B3 BeSe, -2.25% biaxial strain in the (001) plane, other dimensions held
functional: HSE06@PBE
calculated lowest direct band-gap energy E_dir: 5.826 eV
measured: unstrained BeSe (zincblende, F-43m): smallest direct gap 5.5 eV (direct gap at zone centre)

sylvanite AgAuTe4
functional: DFT-HSE06
calculated band gap Eg: 0.00 eV
measured: band gap 0 eV (metallic, no gap)